{"formula": "AgAlO2", "sg": "P6_3/mmc, no. 194", "case": "under biaxial strain of +1.5% in the (11-20) plane, other dimensions fixed", "xc": "DFT (r2SCAN)", "static permittivity": 10}
{"formula": "SmZrF7", "sg": "P2_1, no. 4", "xc": "DFT (r2SCAN)", "static permittivity": 7}
{"formula": "SmNbO4", "sg": "C2/c, no. 15", "xc": "DFT (r2SCAN)", "static permittivity": 20, "experiment": "static permittivity 17.3 (polycrystal, 95.6% dense, Hakki-Coleman microwave resonator)"}
{"formula": "cubic double perovskite Sr2AlTaO6", "xc": "DFT (r2SCAN)", "static permittivity": 23, "experiment": "static permittivity 12"}
{"formula": "KTlPb2Cl6", "sg": "R3, no. 146", "case": "+3% (10-10) biaxial strain", "xc": "DFT (PBEsol)", "static permittivity": 20}
{"formula": "Ca2MnSbO6", "sg": "P-1, no. 2", "xc": "r2SCAN+U and HSE06", "static permittivity": 16}
{"formula": "CsCr(SO4)2", "sg": "C2/m, no. 12", "xc": "r2SCAN+U, with HSE06's ε∞", "static permittivity": 6}
{"formula": "Fr3ScF6", "sg": "I4/m, no. 87", "case": "at the lattice parameters of Fr3LuF6", "xc": "DFT (r2SCAN)", "static permittivity": 12}
{"formula": "Sc3GaO6", "sg": "Cmc2_1, no. 36", "xc": "DFT (r2SCAN)", "static permittivity": 17}
{"formula": "GeP2S6", "sg": "R3, no. 146", "xc": "r2SCAN and r2SCAN+rVV10", "static permittivity": 12}
{"formula": "LiCdIrH6", "sg": "F-43m, no. 216", "xc": "DFT (PBEsol)", "static permittivity": 20}
{"formula": "BaAg2SiS4", "sg": "I222, no. 23", "xc": "r2SCAN+rVV10", "static permittivity": 10}
{"formula": "Mg3Zn4S7", "sg": "R3m, no. 160", "xc": "DFT (r2SCAN)", "static permittivity": 8}
{"formula": "YInO3", "sg": "Pna21", "case": "on the lattice of BiInO3", "xc": "DFT (r2SCAN)", "static permittivity": 23, "experiment": "unstrained YInO3 (P63cm): static permittivity 10 (295 K, impedance spectroscopy)"}
{"formula": "In2Al3N5", "sg": "R3m, no. 160", "case": "+1% (0001) biaxial strain", "xc": "DFT (r2SCAN)", "static permittivity": 10}
{"formula": "Hf3Pd4Bi2Sb2", "sg": "I-42m, no. 121", "xc": "DFT (r2SCAN)", "static permittivity": 22}